DFT results

| compound | space group | method | result | experimental value |
|---|---|---|---|---|
| YNbO4 | I41/amd | PBEsol | mean atomic volume 14.4 Å³ per atom | YNbO4 (C2/c): volume 12.36 Å³/atom (diffraction) |
| Al6Rh3Ni | No. 38 | PBEsol | mean atomic volume 13.4 Å³ per atom | - |
| TaAuS2 | No. 187 | r2SCAN | reflectance trough wavelength 450 nm; dip reflectivity R_dip 26 % | - |
| Mg5CaSe6 | No. 12 | GW (G0W0@PBE) | theoretical largest E_g near the Fermi energy 3.182 eV; theoretical ε(lowest unoccupied) − ε(highest occupied) 3.182 eV | - |
| AlFeNaH6 | No. 149 | r2SCAN | modulus of rigidity (G) 28.2 GPa; Young's modulus 71.5 GPa; Poisson's ratio 0.27; density 2.32 g cm⁻³; bulk modulus of elasticity 44.5 GPa; universal anisotropic index 3.1 | - |
| η-Co3Mo3N | - | r2SCAN | V_zz(Mo) 4.95 ×10²¹ V/m²; asymmetry parameter of the electric field gradient at Mo 0.01; Mo quadrupolar coupling constant C_Q (absolute value) 2.64 MHz; highest NQR transition frequency for Mo 0.791 MHz; V_zz(N) -0.01 ×10²¹ V/m² | - |
| beta-NiS | - | r2SCAN | resistivity × MFP, worst axis 79.8 ×10⁻¹⁶ Ω m² | - |
| Al3NiLa | No. 107 | r2SCAN | imaginary part of the interband dielectric function at 3 eV 15; imaginary part of the interband dielectric function at 5 eV 9.6 | - |